Calculated properties

With MACE-MPA-0 (machine-learned potential), we obtain for RuIrGeSi (P4mm, No. 99) a V/N of 13.6 A^3/atom.
Calculations on Hf2TaTc (P4mm, No. 99) with r2SCAN+rVV10 yield a ΔEf of -0.23 eV atom⁻¹.
Calculations on LuBiO3 (R-3, No. 148) with r2SCAN meta-GGA yield a crystal density of 8.46 g/cm³, a formation energy ΔEcp relative to the most competing phases of 83 meV/atom and a cohesive energy of the solid of 5.52 eV atom⁻¹.
With PET-OMat-S (machine-learned potential), we obtain for Ga2AlPSb2 (I-4m2, No. 119) (remark: without LO-TO splitting) an ω_max(Γ) of 339 cm-1.
Calculations on TaVN2 (Imm2, No. 44) with DFT (PBEsol) yield a lowest zone-center optical phonon frequency (negative if imaginary) of 286.5 cm-1.
With r2SCAN meta-GGA, we obtain for MgZnSi (P63mc) a net magnetic moment μ of 0.00 μB per atom.
With r2SCAN meta-GGA, we obtain for hexagonal NiSb a shear modulus μ of 59 GPa and a Young's modulus of 153 GPa.
Calculations on LaRu2AsP (P4/nmm) with r2SCAN meta-GGA yield a crystal density of 8.05 g/cm³, a formation energy ΔEcp relative to the most competing phases of 38 meV/atom, a cohesive energy of the solid of 5.56 eV atom⁻¹ and a D(EF) of 0.54 per eV per atom.
With r2SCAN meta-GGA, we obtain for Ca3Mg3Pd2Pt (P-62m, No. 189) a crystal density of 5.02 g/cm³, a formation energy ΔEcp relative to the most competing phases of 7 meV/atom, a cohesive energy of the solid of 3.49 eV atom⁻¹ and a D(EF) of 0.34 per eV per atom.
With DFT (PBEsol), we obtain for BaCuO2 (Pnma, No. 62) a net magnetic moment μ of 0.00 μB per atom.
With HSE06 hybrid DFT, we obtain for LiLa2TaO6 (R-3) an electronic contribution to the dielectric constant of 4.25, a lowest zone-center optical phonon frequency of -61 cm-1 and a highest phonon frequency at Γ with the non-analytical term correction of 771 cm-1.
With r2SCAN meta-GGA, we obtain for Pt8Si (Cmmm) a lowest zone-center optical phonon frequency of 48 cm-1 and a highest Γ-point phonon frequency without LO–TO splitting of 388 cm-1.
Calculations on a 2D sheet of La2GeBr2 (R-3m, No. 166) (3L) with PET-OMAD-S+D3(BJ) (machine-learned potential) yield a cleavage energy of 0.39 J m⁻².
Calculations on LaIr3Si2 (P6/mmm, No. 191) with DFT (PBE) yield a net magnetic moment μ of 0.00 μB per atom.
Calculations on CsBeF3 (Pnma, No. 62) with DFT (PBE) yield a V/N of 19.6 A^3/atom. Experiment gives it a volume of 18.54 Å³/atom (diffraction).
With PBE+D3(BJ), we obtain for a sheet of WSSe (P-3m1) (1 layer) a cleavage energy of 0.57 J m⁻².
With DD-r2SCANH with spin-orbit coupling, we obtain for CaMg2As2 (P-3m1) a computed Eg of 2.19 eV.
Calculations on Sr2CrO3 (Cmcm, No. 63) with r2SCAN+U yield a crystal density of 4.87 g/cm³.
Calculations on perovskite KNiF3 (Pm-3m, No. 221) with r2SCAN+rVV10 yield a net magnetic moment μ of 0.00 μB per atom.
Calculations on CsCuZrSe3 (Cmcm, No. 63) with r2SCAN meta-GGA yield an electronic contribution to the dielectric constant of 8.48.
With r2SCAN meta-GGA, we obtain for Be4SiN4 (I2_13, No. 199) a net magnetic moment μ of 0.00 μB per atom.
Calculations on BaPbFe2O5 (C2, No. 5) with r2SCAN meta-GGA yield a net magnetic moment μ of 0.00 μB per atom.
Calculations on CuAl2SbSe2 (Cmc2_1, No. 36) with r2SCAN meta-GGA yield a crystal density of 4.56 g/cm³, a formation energy ΔEcp relative to the most competing phases of 98 meV/atom and a cohesive energy of the solid of 3.65 eV atom⁻¹.
Calculations on FeSeBr (Pca2_1, No. 29) with r2SCAN+rVV10 yield a maximum local magnetic moment of 3.52 Bohr magnetons, a magnetisation μ0M of 0.00 T and an energetic preference for ferromagnetism over the lowest-lying alternative ordering of -348 meV per magnetic atom.
Calculations on TaS2Br2 (P-1, No. 2) with r2SCAN+rVV10 yield a crystal density of 5.52 g/cm³, a formation energy ΔEcp relative to the most competing phases of 22 meV/atom and a cohesive energy of the solid of 4.44 eV atom⁻¹.
Calculations on ZrOsP (P-62m) (compare: mixture) with RPBE yield a RPBE equilibrium volume of 15.70 A^3/atom and an energy of formation E_f at the RPBE level of -0.896 eV atom⁻¹.
Calculations on Mo2CuAl5 (P4_2/nnm, No. 134) with r2SCAN meta-GGA yield a V/N of 14.4 A^3/atom.
Calculations on Cs2AgAuCl6 (P4/mmm, No. 123) with r2SCAN+rVV10 yield a V/N of 27.9 A^3/atom. In the lab, Cs2AgAuCl6 (Fm-3m) shows a volume of 28.53 Å³/atom (diffraction).
With HSE06+D3, we obtain for Pb2AsO3Cl (R3) a computed Eg (direct) of 3.46 eV, a crystal density of 6.83 g/cm³ and a formation energy ΔEcp relative to the most competing phases of 71 meV/atom.
Calculations on SrEuPI (C2/m, No. 12) with r2SCAN meta-GGA yield a crystal density of 4.93 g/cm³, a formation energy ΔEcp relative to the most competing phases of 6 meV/atom, a cohesive energy of the solid of 3.82 eV atom⁻¹ and a D(EF) of 0.16 per eV per atom.
Calculations on ordered Sc0.5Al0.5N (P4/mmm, No. 123) with DFT-LDA yield a V/N of 9.7 A^3/atom.
With vdW-DF-cx, we obtain for InGaAl2O6 (R3) a V/N of 10.0 A^3/atom.